First-principles data

According to DFT-PBEsol, half-Heusler TiPtSn in F-43m has an average volume per atom of 19.4 A^3/atom. Experimentally, it has a volume of 19.48 Å³/atom (diffraction).
At the DFT-r2SCAN level, an isolated Bi solute atom in Zr3N in R-3c shows a Bi solution enthalpy of 1.50 eV, a Bi dissolution enthalpy under solute-saturated conditions of 2.78 eV and a misfit volume of Bi of 3.1 Å³.
At the DFT-r2SCAN level, V2NiGa in P4/mmm shows an absorption cross section per unit volume of a small sphere in water from 400 to 700 nm of 12 μm²/μm³ and an absorption cross section per unit volume of a small sphere in water from 700 to 1350 nm of 5.3 μm²/μm³.
At the r2SCAN+U level, Sr2LuWO6 in C2/m shows an E_above_hull of 2 meV/atom and a ρ of 7.65 g/cc.
According to DFT-r2SCAN, MgRhAg2 in P4/mmm has a g(EF) of 0.45 per eV per atom.
According to r2SCAN+rVV10, TiAgAu2P5 in Pm has a ρ of 7.53 g/cc, an energy relative to competing phases of 119 meV/atom, a cohesive energy Ec of 3.98 eV atom⁻¹ and a density of states at the Fermi level of 0.26 per eV per atom.
According to DFT-HSE06, MnCu2Zn in P4/mmm ((001) in-plane biaxial strain of -1%) has a mean density of states in a window of roughly ±0.4 eV centred on EF of 0.280 states/eV per atom and a highest spin magnetic moment among all atomic sites of 4.166 μ_B.
At the DFT-r2SCAN level, TaCr2Si6 in C222 shows an E_form of -0.24 eV atom⁻¹.